r²SCAN predicts that CsCdAlTe3 (P2221) has a density of 4.92 g/cm³.

HSE predicts that LiZrPtGa (F-43m) has a theoretical band gap of 1.8 eV.

r²SCAN predicts that KCuTe (P63/mmc) has a volume of 29 Å³ per atom. Experiment gives it a volume of 28.57 Å³/atom (diffraction).

PBEsol+DMFT at 600 K with J = 0.7 eV and a fixed double counting predicts that HfTaFe4 (F-43m) (j: 0.7, double counting: fixed, kelvin: 600) has a magnetic ions' share of the states at the poorer edge of the gap by DMFT, taken as 0 if there is no gap or a wide band sets it of 0.0 %.